{"compound": "orpiment (arsenic(III) sulfide)", "space_group": "P21/c, No. 14", "method": "r²SCAN+rVV10", "energy of formation [eV/atom]": -0.17, "expt.": "formation enthalpy -91.6 kJ/mol (orpiment, 298.15 K)"}
{"compound": "tetragonal zinc antimonite", "space_group": "P42/mbc, No. 135", "system": "antimony on the zinc site", "method": "r²SCAN with HSE06 band edges", "zero phonon line (electron capture at charge +2) [eV]": 2.02, "relaxation energy (electron capture at charge +2) [eV]": 1.16, "mean phonon energy (electron capture at charge +2) [meV]": 49, "classical barrier to nonradiative capture (electron capture at charge +2) [eV]": 0.16, "emission peak if radiative (electron capture at charge +2) [eV]": 0.86, "emission width at 300 K (electron capture at charge +2) [eV]": 0.65}
{"compound": "BaV2(P2O7)2", "space_group": "C2/c", "method": "r²SCAN+U", "field gradient Vzz (Ba) [×10²¹ V/m²]": 9.85, "field gradient's asymmetry (Ba)": 0.43, "quadrupole coupling size (Ba) [MHz]": 56.2, "highest NQR line (Ba) [MHz]": 29.0}
{"compound": "orthorhombic BaDy2MnO5", "space_group": "Pnma, No. 62", "method": "r²SCAN+U", "rms displacement along one axis at 0 K (Ba) [Å]": 0.038, "rms displacement along one axis at 0 K (Dy) [Å]": 0.029, "rms displacement along one axis at 0 K (Mn) [Å]": 0.040, "rms displacement along one axis at 0 K (O) [Å]": 0.059}
{"compound": "monoclinic ordered MgSiP0.5As1.5", "space_group": "C2, No. 5", "method": "OFR2", "hole mass (harmonic mean over directions) [m_e]": 0.284}
{"compound": "beta-La2WO6", "space_group": "P212121", "method": "r2SCAN", "mean phonon frequency (La) [cm-1]": 129, "mean phonon frequency (W) [cm-1]": 190, "mean phonon frequency (O) [cm-1]": 416}
{"compound": "trigonal InCrWO6", "space_group": "P-31c, No. 163", "method": "r²SCAN+U and HSE06", "strongest infrared line [cm-1]": 450, "strongest infrared line's intensity [km/mol]": 3308, "total infrared intensity [km/mol]": 9933, "highest polar longitudinal frequency [cm-1]": 769}
{"compound": "TaOF3", "space_group": "Cmcm", "method": "r²SCAN+rVV10 shifted to the HSE06 gap", "refractive index at long wavelengths": 1.76, "electronic permittivity": 3.09, "refractive index at 589 nm": 1.79, "birefringence at long wavelengths": 0.099, "birefringence at 589 nm": 0.119, "Abbe number": 37}
{"compound": "monoclinic NiPt3B2", "space_group": "Pm, No. 6", "method": "r2SCAN", "reflectance (450 nm) [%]": 44, "reflectance (550 nm) [%]": 46, "reflectance (633 nm) [%]": 46, "reflectance (650 nm) [%]": 47}
{"compound": "tetragonal CuBS2", "space_group": "I-42d, No. 122", "method": "TASK", "calculated band gap [eV]": 2.31, "expt.": "band gap 3.61 eV (powder, UV-Vis diffuse reflectance)"}
{"compound": "perovskite calcium zirconium sulfide", "space_group": "Pnma, No. 62", "system": "aluminum on the zirconium site, in the growth that favours it most", "method": "r²SCAN with HSE06 band edges", "formation energy with Fermi level in mid gap [eV]": 0.96}
{"compound": "monoclinic Li2CuGaF6", "space_group": "C2/m, No. 12", "method": "r2SCAN", "static permittivity": 15.3}
{"compound": "orthorhombic Sc3TiSb4", "space_group": "Cmmm, No. 65", "method": "r2SCAN", "calculated band gap [eV]": 0.00}
{"compound": "tetragonal WPt5", "space_group": "P4/mmm, No. 123", "system": "at 15 GPa", "method": "r2SCAN", "change in volume [%]": -4.660}
{"compound": "MgCu2(111) [Fd-3m] grown on HfS2(0001) [P-3m1]", "method": "r²SCAN+rVV10", "shortest distance across [Å]": 2.28, "interface dipole [eV]": -0.60}
{"compound": "alpha-magnesium pyrovanadate", "space_group": "P21/c, No. 14", "system": "aluminum on the magnesium site, site 4e at 0.15 0.12 0.46", "method": "r²SCAN with HSE06 band edges", "remark": "further charges may be stable", "zero phonon line (hole capture at charge 0) [eV]": 3.75, "mean phonon energy (hole capture at charge 0) [meV]": 90, "emission peak if radiative (hole capture at charge 0) [eV]": 3.36}
{"compound": "orthorhombic Y4BiSe2", "space_group": "Cmcm, No. 63", "method": "r2SCAN", "shear modulus [GPa]": 28, "Young's modulus [GPa]": 74}
{"compound": "triclinic CaSn2F6", "space_group": "P-1, No. 2", "system": "antimony on the tin site, site 2i at 0.49 0.24 0.13", "method": "HSE06", "remark": "further charges may be stable", "transition level above valence band (+1/-3) [eV]": 3.16, "transition level below conduction band (+1/-3) [eV]": 1.13}
{"compound": "rhombohedral ScAlPAs", "space_group": "R3m, No. 160", "system": "+0.5% biaxial strain in the (11-20) plane", "method": "LDA", "energy relative to the unstrained cell [meV/atom]": 0.415, "mean in-plane stress, positive in tension [GPa]": 0.569}
{"compound": "tetragonal Sr2AlWO6", "space_group": "I4/mmm, No. 139", "method": "r²SCAN+U and HSE06", "electronic permittivity": 4.25, "ionic permittivity": 17.4, "refractive index": 2.06, "birefringence": 0.017, "reflectance below the gap": 0.120, "electronic polarisability [Å³ per formula unit]": 14.5}
{"compound": "monoclinic SrMnN2", "space_group": "P21/c, No. 14", "method": "r2SCAN", "energy above hull [meV/atom]": 31, "cohesive energy [eV/atom]": 4.46, "density [g/cm³]": 4.91}
{"compound": "orthorhombic BaPt2Si", "space_group": "Pnma, No. 62", "method": "r2SCAN", "mean Bader charge (Ba) [e]": 1.34, "mean Bader charge (Pt) [e]": -1.35, "mean Bader charge (Si) [e]": 1.37}
{"compound": "trigonal TlCrGe2Br8", "space_group": "P-3, No. 147", "method": "r²SCAN+U+rVV10", "mean electron mass [m_e]": 2.30}
{"compound": "AlN(10-10) contacted by W5Si3", "method": "r2SCAN", "interface energy [J/m²]": 2.73}